Computed values

Zr4RuCu (space group #65), (100) biaxial strain, ε = -1%
functional: PBEsol+DMFT
γel: 8.232 mJ/(mol K²)

Ru2PtAl3 (space group P4/mmm), at 20 GPa
functional: PBEsol+DMFT
γel: 4.938 mJ/(mol K²)

PbTi2ZrO6 (space group #225), under 8 GPa
functional: PBEsol+DMFT
γel: 17.16 mJ/(mol K²)

SrFe2SiP (space group #107)
functional: PBEsol+DMFT
γel: 10.950 mJ/(mol K²)

Cs2IrBr4Cl2 (space group I4/mmm)
functional: r²SCAN+rVV10
S_vib at 50 K: 85.5 J/(mol K)
S_vib at 100 K: 185.4 J/(mol K)
S_vib at 200 K: 319.5 J/(mol K)
S_vib at 298 K: 404.1 J/(mol K)
S_vib at 600 K: 558.0 J/(mol K)
S_vib at 1000 K: 672.3 J/(mol K)

LiFePb2O6 (space group #146)
functional: PBEsol+DMFT
γel: 63.67 mJ/(mol K²)

AgAlCr4Se8 (space group F-43m)
functional: r2SCAN meta-GGA
Cv(50 K): 90 J/(mol K)
Cv(100 K): 206 J/(mol K)
Cv(200 K): 298 J/(mol K)
Cv(298 K): 325 J/(mol K)
Cv(600 K): 343 J/(mol K)
Cv(1000 K): 347 J/(mol K)

SrAu2 (space group #141)
functional: r2SCAN meta-GGA
hull distance: 32 meV per atom
E_coh: 3.64 eV per atom
N(EF): 0.34 per eV per atom
band-structure Sommerfeld coefficient γ_band: 2.37 mJ/(mol K²)
ρ_calc: 10.09 g/cm³
DFT+SOC formation energy: -0.755 eV per atom

CoNi2Cu2 (space group #44)
functional: PBEsol+DMFT
γel: 94.50 mJ/(mol K²)

La3MnAlSe7 (space group P63)
functional: r²SCAN+rVV10
Cv(50 K): 116 J/(mol K)
Cv(100 K): 214 J/(mol K)
Cv(200 K): 270 J/(mol K)
Cv(298 K): 284 J/(mol K)
Cv(600 K): 295 J/(mol K)
Cv(1000 K): 298 J/(mol K)

MgFeSiO4 olivine
functional: r²SCAN+U
Cv(50 K): 9.8 J/(mol K)
Cv(100 K): 41.3 J/(mol K)
Cv(200 K): 91.7 J/(mol K)
Cv(298 K): 121.1 J/(mol K)
Cv(600 K): 156.1 J/(mol K)
Cv(1000 K): 167.3 J/(mol K)

D022 niobium trialuminide (NbAl3)
functional: r²SCAN, quasi-harmonic to first order, at constant pressure, with the electrons' part, if any
r2SCAN isobaric heat capacity at room temperature: 88.0 J/(mol K)

Co3Ga (space group #139)
functional: r2SCAN meta-GGA
hull distance: 49 meV per atom
E_coh: 4.30 eV per atom
N(EF): 0.57 per eV per atom
band-structure Sommerfeld coefficient γ_band: 5.40 mJ/(mol K²)
ρ_calc: 8.84 g/cm³

Ti4Ru7Ge6 (space group #229)
functional: r2SCAN meta-GGA
hull distance: 162 meV per atom
E_coh: 5.57 eV per atom
N(EF): 0.10 per eV per atom
band-structure Sommerfeld coefficient γ_band: 4.1 mJ/(mol K²)
ρ_calc: 8.80 g/cm³

Li3HoSb2 (space group #164)
functional: r2SCAN meta-GGA
remark: 4f levels left out
hull distance: 0.0 meV per atom
N(EF): 0.011 per eV per atom
band-structure Sommerfeld coefficient γ_band: 0.18 mJ/(mol K²)
ρ_calc: 5.64 g/cm³
DFT+SOC formation energy: -0.959 eV per atom

Cr2CoB2 (space group P4/mbm)
functional: r2SCAN meta-GGA
hull distance: 25 meV per atom
E_coh: 5.13 eV per atom
N(EF): 0.47 per eV per atom
band-structure Sommerfeld coefficient γ_band: 5.55 mJ/(mol K²)
ρ_calc: 6.84 g/cm³

Cu2GaAlO4 (space group #164)
functional: r2SCAN meta-GGA
S_vib at 50 K: 9.6 J/(mol K)
S_vib at 100 K: 36.8 J/(mol K)
S_vib at 200 K: 94.4 J/(mol K)
S_vib at 298 K: 146.4 J/(mol K)
S_vib at 600 K: 264.0 J/(mol K)
S_vib at 1000 K: 360.0 J/(mol K)

Ca6MoO8 (space group #139)
functional: r²SCAN+U
S_vib at 50 K: 9 J/(mol K)
S_vib at 100 K: 52 J/(mol K)
S_vib at 200 K: 177 J/(mol K)
S_vib at 298 K: 288 J/(mol K)
S_vib at 600 K: 522 J/(mol K)
S_vib at 1000 K: 706 J/(mol K)

Nb14IrPd (space group #65)
functional: r2SCAN meta-GGA
hull distance: 36 meV per atom
E_coh: 6.47 eV per atom
N(EF): 0.91 per eV per atom
band-structure Sommerfeld coefficient γ_band: 34.4 mJ/(mol K²)
ρ_calc: 9.49 g/cm³
DFT+SOC formation energy: -0.145 eV per atom

Ni2Pd8Al (space group #12)
functional: r2SCAN meta-GGA
hull distance: 39 meV per atom
E_coh: 4.38 eV per atom
N(EF): 0.75 per eV per atom
band-structure Sommerfeld coefficient γ_band: 19.6 mJ/(mol K²)
ρ_calc: 10.62 g/cm³

Cu2IrO5 (space group #15)
functional: r2SCAN meta-GGA
Cv(50 K): 20.0 J/(mol K)
Cv(100 K): 60.0 J/(mol K)
Cv(200 K): 120.8 J/(mol K)
Cv(298 K): 153.6 J/(mol K)
Cv(600 K): 185.6 J/(mol K)
Cv(1000 K): 194.4 J/(mol K)

monoclinic barium carbonate (BaCO3) (space group #11)
functional: DFT (PBEsol)
lowest optical phonon frequency at Γ (imaginary shown as negative): 63.43 cm⁻¹
directionally averaged linear coefficient of thermal expansion (CTE) at room temperature: 16.13 ppm/K
overall Grueneisen parameter (T = 300 K): 1.185
heat capacity at constant pressure (300 K): 85.25 J/(mol K)
absolute entropy at 298.15 K: 114.75 J/(mol K)
observed: BaCO3 (Pnma): linear thermal expansion coefficient 23.2 10⁻⁶/K (powder, 298 to 1067 K, synchrotron X-ray diffraction), standard entropy 112.1 J/(mol K) (298.15 K, evaluated compilation); BaCO3 (witherite, Pnma): heat capacity 85.4 J/(mol K) (298 K)

YCu6Zn6 (space group Immm)
functional: r2SCAN meta-GGA
hull distance: 20 meV per atom
E_coh: 2.99 eV per atom
N(EF): 0.39 per eV per atom
band-structure Sommerfeld coefficient γ_band: 12.1 mJ/(mol K²)
ρ_calc: 7.93 g/cm³

Ca3P2 (tricalcium diphosphide) (space group #206)
functional: r²SCAN+rVV10
Cv(50 K): 25.0 J/(mol K)
Cv(100 K): 68.5 J/(mol K)
Cv(200 K): 104.5 J/(mol K)
Cv(298 K): 115.0 J/(mol K)
Cv(600 K): 122.0 J/(mol K)
Cv(1000 K): 124.0 J/(mol K)
observed: Ca3P2 (phase not stated): heat capacity 116.31 J/(mol K) (298.15 K)